Q: What does HSE06+D3 give for C6H4N2O4 [P21/c] (3 GPa)?
A: The average volume per atom is 9.1 Å³/atom.
Experiment gives C6H4N2O4 (P21/c) at ambient pressure a volume of 10.42 Å³/atom (diffraction).

Task: estimate the r2SCAN shifted to the HSE06 gap result for NaBeN [Cmce].
Answer: calculated onset–gap separation (E_onset − E_gap) 0.26 eV, threshold energy for direct absorption of 10 per micrometer 4.71 eV, α at 589 nm (direct transitions only) 0.00 per μm and ideal solar cell efficiency η (thickness L = 0.5 μm, direct absorption) 9.0 %

Task: estimate the r²SCAN result for HfSbTe [P4/nmm].
Answer: heat of formation -0.52 eV per atom

Q: What does GGA-PBEsol give for CaY2SnO6 [R3] ((10-10) in-plane biaxial strain of +4.5%)?
A: The lowest zone-centre optic mode frequency (negative when imaginary) is 129.5 1/cm.

Q: What does r2SCAN+rVV10 shifted to the HSE06 gap give for C6H6I2N2O [P-1]?
A: The calculated onset–gap separation (E_onset − E_gap) is 0.16 eV, the threshold energy for direct absorption of 10 per micrometer is 3.18 eV, the α at 589 nm (direct transitions only) is 0.00 per μm and the ideal solar cell efficiency η (thickness L = 0.5 μm, direct absorption) is 3.2 %.

Q: What does r²SCAN give for Ge on La's site next to a vacancy of La in hexagonal La2O3 [P-3m1] (remark: some electrons of Ge_La–v_La(-6) may be the host's own; Ge_La–v_La(-6) may not be converged; Ge_La–v_La can rearrange into a lower defect; the host may rearrange around Ge_La–v_La(-6))?
A: The complex binding energy ((Ge_{La}-Va_{La})⁶⁻ formed from Ge_{La}³⁻ + Va_{La}³⁻, isolated defects minus complex) is -0.74 eV.

Q: What does r2SCAN + SOC give for Ag2Cr2RhS6 [C2/m]?
A: The magnetocrystalline anisotropy energy per unit volume is 0.23 MJ/m³, the magnetocrystalline anisotropy energy is 0.16 meV per magnetic atom, the magnetic hardness parameter is 2.04, the theoretical maximum energy product is 14 kJ/m³ and the μ₀M_spin is 0.26 T.

Q: What does PBEsol+SOC give for BaAgTeF [P4/nmm]?
A: The calculated E_g (direct) is 1.357 eV.

Task: estimate the r²SCAN result for NaY2AgS4 [Imma].
Answer: energy above hull (E_hull) 22 meV per atom, atomisation energy per atom 4.83 eV per atom and theoretical density 4.11 g/cm3

Q: What does r2SCAN+SOC give for the (110) face of TiTaMoAl [P4mm] (film thickness 4.6 Å)?
A: The electronic DOS in a window of about ±0.2 eV centered on the Fermi energy is 1.001 states/eV per atom.

Q: What does r²SCAN give for the (10-11) face of Mg3Ni2In2 [R-3m] (film thickness 11.5 Å) (remark: doubtful: the cells may differ in a second way, such as a distortion that only some of them made, so their differences needn't come from the stated change)?
A: The work function is 3.47 eV.

Task: estimate the r2SCAN+rVV10 result for Fr2ScBr5 [P4/mmm].
Answer: energy above hull (E_hull) 36 meV per atom, theoretical density 4.60 g/cm3 and SOC-corrected formation energy -2.011 eV per atom

Task: estimate the HSE06+D3(BJ) result for a free-standing 2D crystal of Pt3TeS2Se3 [Cm] (3-layer-thick film) (remark: doubtful).
Answer: surface ionization potential (IP) 4.82 eV

Task: estimate the HSE result for Ca3Co2Te2O12 [P1].
Answer: calculated E_g (direct) 3.02 eV and calculated band gap with SOC 2.90 eV

Task: estimate the r²SCAN result for SrYGa [Cmcm].
Answer: logarithmic volume derivative of the magnetic moment 1.51 and bulk modulus 25.8 GPa

Q: What does r²SCAN give for Li2MnHfS4 [P2/m]?
A: The abs(m_spin) on Mn (SOC) is 4.33 Bohr magnetons.